Computed values

| formula | symmetry | case | experiment | functional | result |
|---|---|---|---|---|---|
| monoclinic BaGa2Ge2O8 | P2_1/c, No. 14 | - | - | PBEsol | a 8.745 Å; cell length b 9.942 Å; lattice constant c 9.387 Å; crystallographic angle β 90.38 deg |
| beta-Ti3Au | Pm-3n | - | a = 5.096 Å (A15, X-ray diffraction) | BEEF-vdW | a 5.119 Å |
| tetragonal thorium oxytelluride | P4/nmm, No. 129 | - | a = 4.11, c = 7.52 Å | HSE06+D3 | a 4.083 Å; lattice constant c 7.414 Å |
| orthorhombic MnFe3Pd3Ni | Pmm2, No. 25 | at 2 GPa | - | r2SCAN | a 2.712 Å; cell length b 3.627 Å; lattice constant c 10.79 Å; crystal density 9.393 g/cc; average nearest-neighbour interatomic distance 2.607 Å; d_min(Fe–first shell) 2.561 Å |
| tetragonal La3Si2 | P4/mbm, No. 127 | - | a = 7.87, c = 4.5 Å | optB88-vdW | a 7.922 Å; lattice constant c 4.439 Å |
| monoclinic ZrSn2S4Se2 | C2/m, No. 12 | - | - | r²SCAN+D3(BJ) | a 13.86 Å; cell length b 3.714 Å; lattice constant c 8.742 Å |
| tetragonal PZT 75/25 | P4/mmm, No. 123 | at 2 GPa | - | r2SCAN | a 4.105 Å; crystal density 8.106 g/cc; average nearest-neighbour interatomic distance 2.188 Å; ⟨d⟩ from the Pb site to its 12 NNs 2.897 Å |
| orthorhombic BaCdAu2Zn | F222, No. 22 | - | - | r2SCAN | a 6.342 Å; cell length b 6.344 Å; lattice constant c 12.15 Å; crystal density 9.631 g/cc; average nearest-neighbour interatomic distance 2.905 Å |
| SrCu2O3 | Cmmm | Ca substituting for Cu, 1 in 12 | - | r2SCAN | a 3.944 Å; cell length b 11.61 Å; lattice constant c 3.500 Å; average bond length at the dopant site (4 nearest neighbors) 2.240 Å; relative change in volume per atom 0.907 % |
| H-form phosphorus pentoxide | - | - | a = 10.31, c = 13.3 Å (M-P2O5 (molecular lattice, P4O10 molecules), single crystal, X-ray diffraction) | optB88-vdW | a 10.009 Å; lattice constant c 13.536 Å |
| CaAgZnSi2 | I-4m2 | +3% biaxial strain in the (001) plane | - | r2SCAN | a 4.316 Å; lattice constant c 10.30 Å; crystal density 4.667 g/cc; average nearest-neighbour interatomic distance 2.612 Å; d_min(Ca–first shell) 3.264 Å; longest Ca bond length in the first coordination shell 3.359 Å |
| In3GaN4 | I-42m | +2% biaxial strain in the (001) plane | - | r2SCAN | a 4.981 Å; lattice constant c 9.460 Å; crystal density 6.654 g/cc; average nearest-neighbour interatomic distance 2.050 Å; d_min(In–first shell) 2.166 Å; longest In bond length in the first coordination shell 2.188 Å |
| tetragonal V2Al | I4/mmm, No. 139 | - | - | PBEsol | a 3.091 Å; lattice constant c 8.677 Å; crystal density 5.162 g/cc; average nearest-neighbour interatomic distance 2.547 Å; min. NN distance for V 2.467 Å |
| tetragonal Ga4AlN5 | I-4m2, No. 119 | at 8 GPa | - | r2SCAN | a 3.130 Å; lattice constant c 22.08 Å; crystal density 5.772 g/cc; average nearest-neighbour interatomic distance 1.909 Å; d_min(Al–first shell) 1.873 Å; longest Al bond length in the first coordination shell 1.873 Å |
| trigonal Ga5AlP4As2 | P3m1, No. 156 | +2% [11-20] uniaxial strain | - | HSE06 | a 3.914 Å; lattice constant c 19.45 Å; crystal density 4.125 g/cc; average nearest-neighbour interatomic distance 2.351 Å; d_min(Al–first shell) 2.406 Å; longest Al bond length in the first coordination shell 2.526 Å |
| monoclinic AlInBi4Se8 | P2/m, No. 10 | - | - | r2SCAN | a 7.572 Å; cell length b 3.853 Å; lattice constant c 13.24 Å; crystal density 6.923 g/cc; average nearest-neighbour interatomic distance 2.709 Å; β (conventional cell) 91.71 deg |
| Gd3ZrO | P-4m2 | - | - | PBEsol | a 4.798 Å; lattice constant c 4.792 Å; crystal density 8.717 g/cc; average nearest-neighbour interatomic distance 2.595 Å |
| cubic ScNi5 | F-43m, No. 216 | biaxially strained by +1.6% in the (111) plane | - | r2SCAN | a 6.655 Å; crystal density 7.630 g/cc; average nearest-neighbour interatomic distance 2.451 Å; d_min(Sc–first shell) 2.741 Å; longest Sc bond length in the first coordination shell 2.898 Å; strain along the (111) plane normal -1.215 % |
| hexagonal Mg3Pt2Sn2 | P6_3/mmc, No. 194 | Cu dopant on a Mg site (11-fold site), 1/18 substitution | - | r2SCAN | a 4.462 Å; lattice constant c 16.11 Å; average bond length at the dopant site (11 nearest neighbors) 2.839 Å; relative change in volume per atom -1.112 % |
| orthorhombic Nb2WMo4 | Fmm2, No. 42 | at 4 GPa | - | r2SCAN | a 3.174 Å; cell length b 4.499 Å; lattice constant c 31.43 Å; crystal density 11.15 g/cc; average nearest-neighbour interatomic distance 2.725 Å; d_min(W–first shell) 2.710 Å |
| orthorhombic Sn3Ge5C2 | Imm2, No. 44 | - | - | r2SCAN | a 3.866 Å; cell length b 3.886 Å; lattice constant c 28.18 Å; crystal density 5.829 g/cc; average nearest-neighbour interatomic distance 2.326 Å; shortest nearest-neighbor distance 2.180 Å |
| cubic nickel germanide | P2_13, No. 198 | -2% [111] uniaxial strain | - | r2SCAN | a 4.663 Å; crystal density 8.608 g/cc; average nearest-neighbour interatomic distance 2.424 Å; d_min(Ni–first shell) 2.393 Å; longest Ni bond length in the first coordination shell 2.935 Å; average strain perpendicular to the loading direction 0.735 % |
| tetragonal Fe7Co5PtNi | P4mm, No. 99 | - | - | r2SCAN | a 2.827 Å; lattice constant c 20.61 Å; crystal density 9.467 g/cc; average nearest-neighbour interatomic distance 2.465 Å; d_min(Co–first shell) 2.436 Å; longest Co bond length in the first coordination shell 2.862 Å |
| CsCl-type ZrIr | - | - | a = 3.318 Å (diffraction) | r²SCAN+D4 | a 3.285 Å |